DFT results

| Formula | Space group | System | Theory | Remark | Result | experiment |
|---|---|---|---|---|---|---|
| ScCo4Ge6 | I-42m | - | r²SCAN | - | stiffness coefficient c11 268 GPa; stiffness coefficient c12 74.4 GPa; stiffness coefficient c13 91.5 GPa; stiffness coefficient c33 286 GPa; stiffness coefficient c44 81.0 GPa; stiffness coefficient c66 24.1 GPa | - |
| monoclinic Ca5 P8 | C2/m, #12 | C substituting for P (CP), atomic position 4i: 0.45, 0, 0.34 | r2SCAN with HSE06 band edges | further charges may be stable | trap level Et − Ev (-/+) 0.78 eV; trap depth Ec − Et (-/+) 1.10 eV | - |
| CaF2 (110)/AlGaN2 (100) [wurtzite (11-20)] interface | - | - | r2SCAN+rVV10 with HSE06 band edges | - | ΔEv (film relative to the substrate) -4.33 eV; ΔEc (film relative to the substrate) 0.77 eV | - |
| orthorhombic As1 Rh5 Ti2 | Pbam, #55 | - | r²SCAN | - | As 4p orbital occupancy per atom 3.5; As 4p-band center vs. EF (occupied states) -5.63 eV | - |
| CaAl2SiO6 | P1 | - | r²SCAN | - | calculated minimum vertical gap between the valence and conduction bands 5.59 eV | - |
| Rb2La2SSe3 | P3m1 | - | r²SCAN | - | cell volume per atom 33.4 Å³ per atom | - |
| tetragonal Cu1 F1 Se1 Sr1 | P4/nmm, #129 | Sb substituting for Se (SbSe), 1 out of 8 | DD-r2SCANH | - | calculated widest band gap in the vicinity of the Fermi level 1.840 eV; calculated HOMO-LUMO gap 0.000 eV; maximum spin magnetic moment on a single atom 0.186 Bohr magnetons | Cu1 F1 Se1 Sr1 (P4/nmm): optical gap 2.8 eV (at an unstated temperature, by optical transmission, on a film) |
| B8 magnesium telluride | - | +3% (0001) biaxial strain | TASK | - | electron band mass 0.32 m0 | - |
| KCuO2 (110)/Ge (110) interface | - | - | r2SCAN+rVV10 with HSE06 band edges | - | ΔEv (film relative to the substrate) -2.31 eV; ΔEc (film relative to the substrate) -0.0335 eV | - |
| MgRhAl5 | P4/mmm | - | r²SCAN | - | ρλ figure of merit along the worst transport axis 15.3 ×10⁻¹⁶ Ω m² | - |
| monoclinic Ga2 Sc8 Sn1 | C2/m, #12 | - | r²SCAN | - | g(EF) 0.86 per eV per atom | - |
| Sb1 Se4 Ti1 | - | 2D form | PBEsol | - | a 3.595 Å; unit-cell parameter b 6.622 Å; geometric thickness (center to center of the outermost atoms) 3.155 Å | - |
| orthorhombic C3H7MnNO6 | Pna2_1, #33 | - | r2SCAN+U+rVV10 shifted to the HSE06 gap | - | n∞ 1.59; electronic contribution to the dielectric constant 2.53; n(589 nm) 1.61; birefringence in the long-wavelength limit 0.014; Δn(589 nm) 0.015; Abbe coefficient 52 | - |
| chalcopyrite-type zinc germanium phosphide | - | -0.5% (110) biaxial strain | PBEsol | doubtful | average high-frequency dielectric constant 12.21; polarization-averaged long-wavelength refractive index 3.495 | unstrained ZnGeP2 (chalcopyrite, I-42d): electronic permittivity 10.07, refractive index 3.1 (mid-infrared) |
| Ti3O3N2 | Cmcm | S on N's site, in equilibrium with the phases into which the crystal would decompose | r2SCAN with HSE06 band edges | further charges may be stable | charge-state 0 formation energy (EF at the VB maximum) 2.52 eV | - |
| orthorhombic Pd2 Ta1 | Immm, #71 | +1.2% (001) biaxial strain | r²SCAN | without LO-TO splitting | highest phonon wavenumber at q = 0 (without LO–TO splitting) 206 cm-1 | - |